Computed values

crystal	space group	system	functional	remark	result	lab value
Y4Rh9Ge5	R-3m	-	DFT (r2SCAN)	-	shear modulus 79.3 GPa; Young's modulus 205 GPa; Poisson ratio 0.29; density 8.93 g/cm³; hydrostatic bulk modulus 165 GPa; universal anisotropy index 0.22	-
ZnIn2Te4	I-4	-	BEEF-vdW	-	energy of formation -0.4 eV per atom	-
(LaxGd1−x)2O3 (x = 0.75)	P-3m1	substitutionally disordered alloy	DFT (r2SCAN)	-	volume 16 Å³ per atom	-
Pt2RhMn	Cmmm	-	DFT (r2SCAN)	-	field gradient Vzz (Mn) 2.94 ×10²¹ V/m²; field gradient's asymmetry (Mn) 0.25; quadrupole coupling size (Mn) 23.5 MHz; highest NQR line (Mn) 6.96 MHz; field gradient Vzz (Rh) 2.49 ×10²¹ V/m²	-
HgTeSe2	C2/m	2D form, 3 layers thick	DFT-LDA	-	surface electron affinity 4.6 eV	-
Bi4Te3Se3	R3m	-	HSE06 + SOC	-	hole mass in the heaviest direction 1.0 m_e; hole density of states mass 0.99 m_e; effective density of valence states at 300 K 2.5e+19 per cm³	-
Ag2K2TeSe4	C2/m	-	r²SCAN+rVV10	-	plasma frequency 0.75 eV; rms Fermi velocity 2.34 ×10⁵ m/s; resistivity times mean free path 241 ×10⁻¹⁶ Ω m²; lowest plasma frequency 0.21 eV; highest plasma frequency 1.14 eV; resistivity times mean free path along best axis 109 ×10⁻¹⁶ Ω m²	-
Ti4N5	I4/m	-	DFT (r2SCAN)	-	plasma energy (a) 3.4 eV; plasma energy (c) 3.8 eV	-
Ni5EuAs3	Cmcm	-	DFT (r2SCAN)	-	states at the Fermi level 0.56 per eV per atom	-
half-Heusler TiPtGe	F-43m	+1.2% biaxial strain in the (110) plane	MS2	-	volume 18 Å³ per atom	-
C11H10O2	P-1	-	hybrid DFT (HSE06)	-	computed band gap 3.5 eV	-
Ni3Na2	C2/m	-	DFT (r2SCAN)	doubtful	volume 17 Å³ per atom	-
Pt2PdFeO6	Cmmm	-	r²SCAN+U	-	shear modulus 75.8 GPa; Young's modulus 204 GPa; Poisson ratio 0.34; density 9.60 g/cm³; hydrostatic bulk modulus 215 GPa; universal anisotropy index 1.2	-
V5RuGe2	P-4m2	-2.4% uniaxial strain along [100]	DFT (PBEsol)	-	volume 13 Å³ per atom	-
AlZnV2	P4/mmm	-	DFT (r2SCAN)	-	colour CIELAB (L*) 79; colour CIELAB (a*) -1; colour CIELAB (b*) -3; colour CIELAB (C*) 3	-
monoclinic VInO4	C2/m	(0 1 0) surface plane, terminated by 2 O (out of 6 O) over In, a half layer of V, 4 O (out of 6 O) and In2V2O4, from the bulk band edges	DFT (r2SCAN)	-	surface electron affinity 3.9 eV	-
BiPt2Er5	I4/mcm	-	DFT (r2SCAN)	-	shear modulus 24.6 GPa; Young's modulus 66.1 GPa; Poisson ratio 0.35; density 11.8 g/cm³; hydrostatic bulk modulus 71.2 GPa; universal anisotropy index 1.8	-
Hf3SiC2	P63/mmc	partner: Cu(001)	a learned potential, on a structure that it relaxed and DFT didn't	-	work of adhesion to Cu(001) by a learned potential, on a structure that it relaxed and DFT didn't 3.77 J/m²; wetting ratio with Cu(001) by a learned potential, on a structure that it relaxed and DFT didn't 0.992	-
CrV4Ti	F-43m	cell parameters taken from TiV4W	DFT (PBEsol)	-	net moment 0.0 μB per atom	-
P21/m Bi2In4S9(001) on Fm-3m HgF2(110)	-	-	r²SCAN+rVV10 with HSE06 band edges	-	valence offset (film less substrate) 2.01 eV; conduction offset (film less substrate) 1.83 eV	-
Ge in place of Al or Ga at the interface of Al0.25Ga0.75As on GaAs(001)	-	1.56×10¹⁴ per cm²	DFT (r2SCAN)	-	energy relative to the main interface site (in place of Ga, in the interior of GaAs) 0.02 eV; energy relative to the main interface site (in place of Ga, in the seventh atomic layer of GaAs) 0.02 eV; energy relative to the main interface site (in place of Ga, in the third atomic layer of GaAs) 0.05 eV; energy relative to the main interface site (in place of Ga, in the first atomic layer of GaAs) 0.02 eV; energy relative to the main interface site (in place of Al, in the second atomic layer of Al0.25Ga0.75As) 0.05 eV; energy relative to the main interface site (in place of Ga, in the second atomic layer of Al0.25Ga0.75As) 0.00 eV	-
V2Ca4O9	P-3c1	-	DFT (r2SCAN)	has imaginary modes	most imaginary phonon frequency -33 cm-1; highest phonon frequency 775 cm-1; highest longitudinal phonon frequency at gamma 775 cm-1	-
Al5Ga5Ag2	C2/m	-	DFT (r2SCAN)	-	reflectance (450 nm) 87 %; reflectance (550 nm) 88 %; reflectance (633 nm) 87 %; reflectance (650 nm) 87 %	-
TiTa3C2Ge2	P3m1	-	HSEsol	-	volume 14 Å³ per atom	-
Co3N	P6322	+0.8% biaxial strain in the (10-10) plane	DFT (r2SCAN)	-	net moment 0.9 μB per atom	-
Ga3Rh2Ru	P-3m1	-	DFT (r2SCAN)	-	mean interband ε2 from 800 to 2500 nm 17	-
PbSb2O6-type SrSb2O6	-	-	hybrid DFT (HSE06)	-	computed band gap 4.8 eV	band gap 5.0 eV (powder, optical)
Pd4AgZn5	P4/mmm	-	DFT (r2SCAN)	-	states at the Fermi level 0.25 per eV per atom	-
BaAl2Fe2O7	P63/m	at 4.5 GPa	TASK	-	net moment 0.8 μB per atom	-
In2ZrSc5	Pbam	-	DFT (r2SCAN)	-	mean spins with what they induce (Zr) 1.08 μB	-
Bi2HfCa	R-3m	-	r²SCAN+rVV10	-	colour CIELAB (L*) 65; colour CIELAB (a*) 7; colour CIELAB (b*) -4; colour CIELAB (C*) 8	-
VZnP2O7	P-1	-	r²SCAN+U	-	Curie temperature 3.4 K; mean field temperature 4.9 K; Curie Weiss temperature 4.9 K; magnon bandwidth 1.4 meV; spin wave stiffness 3.4 meV Å²; exchange stiffness 0.03 pJ/m	-